Simulation summary

With HSE06 hybrid DFT, we obtain for Cs3Ac2NpSe6 (C2/m) a theoretical Eg of 2.29 eV. With r2SCAN meta-GGA, we obtain for RhIr2Sn4 (R-3m) an unscreened intraband plasma energy of 5.24 eV, a minimum Drude plasma frequency over polarization directions of 2.90 eV, a lowest-energy plasmon of 16.04 eV, a plasmonic quality factor −ε1/ε2 at 633 nm of 0.16, a fraction of incident sunlight absorbed by an opaque specimen of 42 % and a visible light transmittance of a 10 nm film of 34 %. With r2SCAN meta-GGA, we obtain for Ba6AgN (R-3) a mass density of 4.16 g/cm3. Calculations on Rb3NbPo4 (I-43m) with r2SCAN+rVV10 yield a shortest Nb–Po bond length of 2.72 Å and a shortest Rb–Po bond length of 3.63 Å. With r2SCAN meta-GGA, we obtain for LaAgAu (Immm) an unscreened intraband plasma energy of 4.57 eV, a minimum Drude plasma frequency over polarization directions of 3.73 eV, a lowest-energy plasmon of 10.53 eV, a plasmonic quality factor −ε1/ε2 at 633 nm of 1.0, a fraction of incident sunlight absorbed by an opaque specimen of 35 % and a visible light transmittance of a 10 nm film of 42 %. With r2SCAN meta-GGA, we obtain for Zr4CoN2 (Cmcm) a maximum spin moment within an atomic sphere of 0.94 μ_B. With HSE06 hybrid DFT, we obtain for La6WO12 (R-3) (temperature: 300) a largest eigenvalue of the κl tensor at room temperature (HSE06 + BTE) of 3.76 W/(m·K), an orientation-averaged phonon thermal conductivity at room temperature excluding phonon-isotope scattering (BTE with the HSE06 hybrid functional) of 3.15 W/(m·K), a 4-phonon scattering normalised by total scattering for heat-transporting modes at room temperature (phonon Boltzmann equation, HSE06 hybrid DFT) of 7.1 %, a HSE06 BTE mean free path Λ50 at 50% thermal conductivity accumulation at room temperature of 29.3 nm, a κL along a at room temperature (HSE06, BTE) of 2.84 W/(m·K) and a HSE06 phonon thermal conductivity in the b direction at room temperature from Boltzmann transport theory of 2.84 W/(m·K). With r2SCAN+rVV10 with HSE06 band edges, we obtain for H in an interstitial position in TlRe3Se4Cl2 (P-1) (in the growth that favours it most) a defect formation energy of the +1 charge state for EF at the valence band edge of 0.79 eV, a defect formation energy of the 0 charge state for EF at the valence band edge of 2.74 eV and a defect formation energy of the -1 charge state for EF at the valence band edge of 3.45 eV. Calculations on a-Ge0.7Zr0.3O2 on GaN with r2SCAN meta-GGA (remark: a learned potential made the glass) yield an insulator density of 3.943 g/cm3 and an optical dielectric constant of the insulator of 2.972. With r2SCAN meta-GGA, we obtain for Sc3GaN (Pm-3m) a density of electronic states at εF of 0.44 per eV per atom. With r2SCAN meta-GGA, we obtain for NaNpTiO6 (P-31c) a shortest Ti–O bond length of 1.96 Å, a shortest Np–O bond length of 2.01 Å and a shortest Na–O bond length of 2.46 Å. With r2SCAN+rVV10, we obtain for TiSe2(0001) (P-3m1) on K(111) (Im-3m) an ideal work of separation of 1.21 J/m², a shortest interatomic distance across the interface of 3.02 Å and a contact potential difference of 3.33 eV. Calculations on BaPbSnCl6 (P42nm) with r2SCAN+rVV10 yield a 5p-projected electron count per Ba site in the occupied bands of 6.0, a DOS-weighted average of E − E_VBM over occupied Ba 5p states of -11.89 eV, a 6s-projected electron count per Pb site in the occupied bands of 2.0, a DOS-weighted average of E − E_VBM over occupied Pb 6s states of -6.66 eV, a 6p-projected electron count per Pb site in the occupied bands of 1.2 and a 5s-projected electron count per Sn site in the occupied bands of 2.0. Calculations on a Bi self-interstitial in TlBiTe2 (R-3m) (in the growth that favours it most) with r2SCAN+rVV10 with HSE06 band edges (remark: further charges may be stable) yield a defect formation energy of the +3 charge state for EF at the valence band edge of 0.99 eV, a defect formation energy of the +2 charge state for EF at the valence band edge of 1.30 eV, a defect formation energy of the +1 charge state for EF at the valence band edge of 1.66 eV and a defect formation energy of the -1 charge state for EF at the valence band edge of 2.61 eV. Calculations on Y4ZnAl3 (P4/mmm) with r2SCAN meta-GGA yield a G-modulus of 36.0 GPa, a modulus of elasticity of 91.4 GPa, a Poisson ratio of 0.27, a mass density of 4.49 g/cm3, a hydrostatic bulk modulus of 66.3 GPa and a Ranganathan–Ostoja-Starzewski anisotropy index of 4.5. Calculations on Al5PAs3Sb (Imm2) (on the lattice of Ga5PAs3Sb) with MS-PBEl (remark: doubtful) yield a directionally averaged hole effective mass (harmonic mean) of 0.307 m0. With r2SCAN+rVV10, we obtain for Pr2Co2I (P63/mmc) a volume of 25.2 Å3/atom. With r2SCAN+rVV10, we obtain for Rb8Ge4Sb4O3S13I4 (P1) a volume of 30.1 Å3/atom. With r2SCAN+rVV10, we obtain for C18H32CdN6O8 (C2) a stiffness coefficient c46 of 0.4 GPa. With HSE06 hybrid DFT, we obtain for the (11-20) surface of InVSe2 (P-6m2) (9.8 Å film) (remark: doubtful: it includes the strain energy of another functional's geometry) a surface energy per unit area of 0.64 J/m². Calculations on LaPdAgSn2 (P4/nmm) with r2SCAN meta-GGA yield an interband ε2 at 0.5 eV of 47, an interband ε2 at 0.75 eV of 30, an interband ε2 at 1 eV of 19, an interband ε2 at 1.25 eV of 15, an interband ε2 at 1.5 eV of 16 and an interband ε2 at 2 eV of 15. Experimentally, Yb2Ti2O7 (Fd-3m) has an ordered moment of 0.87 μB (for Yb, neutron powder diffraction). With r2SCAN meta-GGA, we obtain for pyrochlore Yb2Ti2O7 a m(Yb) of 0.90 μ_B. Calculations on holes in the valence band of LiYMo2O8 (P-1) with r2SCAN+SOC (remark: The holes are so heavy that they may hop rather than move in bands, which the calculation assumes) yield a peak thermoelectric power factor per relaxation time at room temperature of 12 ×10¹⁰ W/(m K² s), a peak thermoelectric power factor per relaxation time at 600 K of 18 ×10¹⁰ W/(m K² s) and a peak thermoelectric power factor per relaxation time at 900 K of 20 ×10¹⁰ W/(m K² s). Calculations on Sr2Ir3AuSn4 (P-4m2) with r2SCAN meta-GGA yield a strontium electric field gradient (Vzz) of 2.42 ×10²¹ V/m², a quadrupole asymmetry parameter for strontium of 0.58, an absolute value of eQV_zz/h at the strontium nucleus of 17.8 MHz and a highest NQR transition frequency for Sr of 2.89 MHz. Calculations on Cu3GaV4O14 (P1) with r2SCAN+U yield a formation energy from the elements of -1.93 eV/atom. With r2SCAN+rVV10, we obtain for amorphous Ge45As6Se49 (remark: a learned potential made the glass) a ρ of 4.66 g/cm3. Calculations on a configurationally random alloy of LuCr0.25V0.75O3 (Pnma) with r2SCAN+U yield an average V–O nearest-neighbor distance of 2.01 Å and an average Cr–O nearest-neighbor distance of 2.00 Å. Calculations on NpRh3 (Pm-3m) with r2SCAN meta-GGA yield a plasma energy ħω_p of 4.91 eV and an rms electron group velocity at EF of 3.73 ×10⁵ m/s. With HISS, we obtain for Ba2ScTiO6 (Fm-3m) (on the lattice of Ba2ScSnO6) a theoretical Eg of 0.00 eV. Calculations on Sc3CoAl5 (Amm2) with r2SCAN meta-GGA yield an interband ε2 at 3 eV of 14 and an interband ε2 at 5 eV of 10. With r2SCAN meta-GGA, we obtain for TmPdGa (Pnma) a bandwidth of hyperbolic dispersion of 0.00 eV and an average imaginary part of the interband relative permittivity (800–2500 nm) of 40. With r2SCAN+rVV10, we obtain for PtCoO2(0001) (R-3m) on Lu2Sn2O7(110) (Fd-3m) (remark: this method failed a lab check: work of separation) an ideal work of separation of 1.93 J/m².